DFT results

Ag3Al3Mg (No. 148)
functional: r2SCAN meta-GGA
atomic volume: 18.9 Å3/atom

HgS4Se4Zn7 (No. 156)
functional: Stillinger-Weber (force field)
atomic volume: 21.9 Å3/atom

Ca5CAs2 (P21)
functional: r2SCAN meta-GGA
atomic volume: 25.6 Å3/atom

AgPdPt3 (No. 15)
functional: r2SCAN+rVV10
atomic volume: 15.3 Å3/atom

MnS (No. 119)
functional: SCAN+rVV10
atomic volume: 21.0 Å3/atom
measured: MnS (F-43m): volume 21.95 Å³/atom (diffraction)

Cu2AuGa2 (C2/m)
functional: r2SCAN meta-GGA
atomic volume: 15.1 Å3/atom

Bi2Pb3Po2S4 (No. 166)
functional: HSE06+D3
atomic volume: 27.8 Å3/atom

Ga4Rh2Sc3 (No. 12)
functional: r2SCAN meta-GGA
atomic volume: 17.0 Å3/atom

KPaSb2 (R-3m)
functional: r2SCAN+rVV10
atomic volume: 35.5 Å3/atom

AlBi2CoO6 (No. 146)
functional: r2SCAN+U
atomic volume: 11.1 Å3/atom

In7P2As3Sb2 (R3m)
functional: r2SCAN meta-GGA
atomic volume: 29.5 Å3/atom

Hf2Se3Te (No. 156), under uniaxial strain of -1.5% in the [1-100] direction
functional: rVV10
atomic volume: 26.9 Å3/atom

Cu3HfLiS4 (No. 215)
functional: r2SCAN meta-GGA
atomic volume: 19.3 Å3/atom

MgO (No. 225)
functional: r2SCAN meta-GGA
atomic volume: 9.2 Å3/atom
measured: volume 9.44 Å³/atom (diffraction)

SeSr5Te4 (No. 12)
functional: GGA-PBEsol
atomic volume: 34.7 Å3/atom

A-type La2O3
functional: AM05
atomic volume: 16.0 Å3/atom
measured: La2O3 (Ia-3): volume 18.62 Å³/atom (diffraction)